Computed values

| Compound | Symmetry | System | Functional | Remark | Result | experiment |
|---|---|---|---|---|---|---|
| monoclinic Ba2TiS4 | P2_1/m, no. 11 | S vacancy, Wyckoff position 4f (-0.01, 0.01, 0.72), growth conditions most favorable for the defect | r2SCAN+rVV10 with HSE06 band edges | further charges may be stable | formation energy with Fermi level in mid gap 1.92 eV | - |
| Ag2In2SF6 | Fd-3m | - | r2SCAN | - | computed band gap 0.3 eV | - |
| Cs2LiCuF6 | P-3m1 | - | r2SCAN | - | magnetisation 0.14 T | - |
| cubic double perovskite Sr2AlTaO6 | - | - | HSE06+BSE | - | binding energy of the lowest direct exciton 0.748 eV; refractive index at 589 nm with excitons 2.145 | - |
| orthorhombic Cr3Mn | Immm, no. 71 | - | r2SCAN | - | plasma frequency 3.24 eV; rms Fermi velocity 2.93 ×10⁵ m/s; resistivity times mean free path 15.4 ×10⁻¹⁶ Ω m²; lowest plasma frequency 2.49 eV; highest plasma frequency 3.62 eV; resistivity times mean free path along best axis 12.5 ×10⁻¹⁶ Ω m² | - |
| HfZr3O8 | P-1 | - | r2SCAN | - | rms displacement along one axis at 298 K (Hf) 0.053 Å; rms displacement along one axis at 298 K (Zr) 0.054 Å; rms displacement along one axis at 298 K (O) 0.072 Å | - |
| NiAs-type BaO | - | uniaxially strained by -1.2% along [1-100] | B3LYP | - | volume 21 Å³ per atom | - |
| monoclinic SrV7O12 | C2/m, no. 12 | - | r2SCAN+U | - | magnetisation 0.73 T; spin polarisation at Fermi level 100 % | - |
| Ba4GeAs4 | P-43n | - | r2SCAN+rVV10 | - | elastic constant (C11) 83.7 GPa; elastic constant (C12) 19.6 GPa; elastic constant (C44) 17.1 GPa | - |
| orthorhombic TiNiP2 | Pnma, no. 62 | - | r2SCAN | - | bulk modulus 154 GPa | - |
| tetragonal ScTi3Co4 | P4/mmm, no. 123 | - | r2SCAN+SOC | - | orbital moments (spins along c, Co) 0.040 μB; orbital moments (spins along a, Co) 0.040 μB | - |
| BeZnS2 | - | (010) film, about 12 Å thick ({10-10} on the underlying hexagonal axes), with Te for the outermost S | r2SCAN | - | electron affinity 2.9 eV | - |
| orthorhombic Rb2CrO4 | Pnma, no. 62 | - | HSE06 | - | electronic permittivity 2.64; refractive index 1.63; birefringence 0.013; reflectance below the gap 0.057; electronic polarisability 10.9 Å³ per formula unit | refractive index = 1.71 (orthorhombic, at 589 nm) |
| UN | Fm-3m | - | BEEF-vdW | - | magnetic moment 0.9 μB per atom | - |
| orthorhombic TaGe | Immm, no. 71 | - | r2SCAN | metallic, and in good metals electrons carry most of the heat | bulk over shear modulus 2.04; longitudinal sound speed 4.84 km/s; transverse sound speed 2.63 km/s; mean sound speed 2.94 km/s; Debye temperature 338 K; minimum lattice thermal conductivity 0.84 W/(m K) | - |
| La3In4Ga2 | C2/m | - | r2SCAN | - | reflectance (450 nm) 47 %; reflectance (550 nm) 46 %; reflectance (633 nm) 47 %; reflectance (650 nm) 47 % | - |
| hexagonal Ca3CoIn3Sn2 | P-62m, no. 189 | - | r2SCAN | - | resistivity times mean free path along worst axis 415 ×10⁻¹⁶ Ω m² | - |
| sibirskite (CaBO2(OH)) | - | T = 600 K | r2SCAN | - | frequency below which heat is carried in 100 nm grains (50%) 84 cm-1; frequency below which heat is carried in 100 nm grains (90%) 230 cm-1 | - |
| ScTi3N4 | Cmmm | - | r2SCAN | - | elastic constant (C44) 180 GPa; elastic constant (C55) 216 GPa; elastic constant (C66) 181 GPa | - |
| monoclinic HfO2 | C2/m, no. 12 | - | HSE06 | - | computed smallest direct gap 6.904 eV | HfO2 (monoclinic, P21/c): smallest direct gap = 5.61 eV (powder, 300 K, diffuse reflectance) |
| orthorhombic V2B3 | Cmcm, no. 63 | uniaxially strained by +2% along [100] | r2SCAN+rVV10 | - | density of states within about 0.2 eV of the Fermi level 0.389 states/eV per atom; energy relative to the unstrained cell 4.716 meV/atom; uniaxial stress, positive in tension 9.011 GPa | - |
| orthorhombic FeCoB(111) slab | Fmmm, no. 69 | top layer Co, then B | r2SCAN | - | surface energy 2.7 J/m² | - |
| Ca2MnTaO6 | P-1 | - | r2SCAN+U | - | elastic constant (C24) -2.6 GPa; elastic constant (C25) -0.4 GPa; elastic constant (C26) -25.5 GPa; elastic constant (C34) -8.9 GPa; elastic constant (C35) -3.9 GPa; elastic constant (C36) -6.1 GPa | - |
| BaAsH | R3m | - | r2SCAN | - | volume 26 Å³ per atom | - |
| monoclinic Tl3Mn2PaTe6 | C2/m, no. 12 | - | HSE06 | - | computed band gap 1.2 eV | - |
| ReO3F | P2/c | - | r2SCAN+rVV10 | - | density 6.22 g/cm³; energy above competing phases -10 meV/atom; cohesive energy 5.35 eV/atom | - |
| rhombohedral BaMgS2O8 | R-3, no. 148 | - | LDA | - | volume 12 Å³ per atom | - |
| hexagonal YPt2In | P6_3/mmc, no. 194 | - | r2SCAN | - | resistivity at 300 K (a) 21 μΩ cm; resistivity at 300 K (c) 29 μΩ cm | - |
| hexagonal CaZnSn | P6_3mc, no. 186 | at a pressure of 0.5 GPa | SevenNet-l3i5 (machine-learned potential) | without LO-TO splitting | highest zone-center phonon 182 cm⁻¹ | - |
| ZnSb2O4 | P42/mbc | N on O's site, site 8g at 0.18 0.68 0.25, in the growth that favours it most | r2SCAN with HSE06 band edges | - | formation energy with Fermi level in mid gap 2.41 eV | - |
| tetragonal ordered ZnSe0.2S0.8 | I-4m2, no. 119 | Se on the Zn site, atomic position 4e: 0, 0, 0.2 | HSE06 | - | transition level above valence band (+2/+1) 0.31 eV; transition level below conduction band (+2/+1) 2.73 eV; transition level above valence band (+1/0) 0.67 eV; transition level below conduction band (+1/0) 2.37 eV; transition level above valence band (0/-1) 2.16 eV; transition level below conduction band (0/-1) 0.89 eV | - |
| CrRu4Ga2Al | R-3m | - | PBEsol+DMFT at 600 K with a fixed double counting | - | magnetic ions' share of the states at the poorer edge of the gap by DMFT, taken as 0 if there is no gap or a wide band sets it 0.00 % | - |